## WCr₂₂C₆ (Fm3̄m)
r2SCAN results
atomic volume: 11 Å3/atom

## SrRhGe₂Si (I4mm)
r2SCAN results
atomic volume: 19 Å3/atom

## BaAlGeF (P4/nmm)
r2SCAN results
atomic volume: 22 Å3/atom

## Cs₂Hf₂O₅ (C2/m)
r2SCAN results
atomic volume: 20 Å3/atom

## InGaPAs (Pmm2)
r2SCAN results
atomic volume: 24 Å3/atom

## CaMgLi (I4mm)
PBEsol results
atomic volume: 27 Å3/atom

## Hf2N2S (P63/mmc)
PBEsol results
atomic volume: 14 Å3/atom

## ordered MgTe₀.₇₅Se₀.₂₅ (P4̄3m)
r2SCAN+rVV10 results
atomic volume: 31 Å3/atom

## Sc3Al2AgSe8 (R3m)
PBEsol results
atomic volume: 23 Å3/atom

## MgTiNi14 (P4/mmm)
r2SCAN results
atomic volume: 11 Å3/atom

## Ti₃MoSi₂Ge₂ (Pmm2)
HSE06 results
atomic volume: 15 Å3/atom

## Mg₅Rh (C2/m)
r2SCAN results
atomic volume: 19 Å3/atom

## KScO₂ (R3̄m)
r2SCAN+rVV10 results
atomic volume: 14 Å3/atom

## Bi₈Rh₈O₂₇ (P4̄m2)
r2SCAN results
atomic volume: 12 Å3/atom

## Ba2Cu2ThS5 (C2/m)
r2SCAN+rVV10 results
atomic volume: 24 Å3/atom
expt.: volume 23.49 Å³/atom (100 K, diffraction)

## KUCuS₃ (Cmcm), +1% strain applied along the [001] axis
CHGNet 0.3.0 (machine-learned potential) results
atomic volume: 24 Å3/atom
expt.: unstrained KUCuS3 (Cmcm): volume 23.66 Å³/atom (293 K, diffraction)